Calculated properties

Ca3Fe2O5Cl2 in I4/mmm by DFT (r2SCAN) → lattice parameter a 3.859 Å, c 23.23 Å, density 3.676 g/cc, mean distance to the closest neighbouring atom 2.226 Å
WNi6Ga in P4/mmm, tetragonal by DFT (r2SCAN) → lattice parameter a 3.572 Å, c 7.120 Å, density 11.07 g/cc, mean distance to the closest neighbouring atom 2.518 Å, average distance from W to its 12 nearest neighbors 2.519 Å
LaTeO in Cmce, +1.5% biaxial strain in the (001) plane by DFT (r2SCAN) → lattice parameter a 14.33 Å, unit cell dimension b 6.453 Å, c 6.278 Å, density 6.466 g/cc, mean distance to the closest neighbouring atom 2.561 Å, shortest O–neighbor distance in the first coordination shell 2.440 Å
Be4B in P4/nmm by revTPSS → lattice parameter a 3.337 Å, c 7.007 Å [experiment: a = 3.38, c = 7.06 Å (295 K)]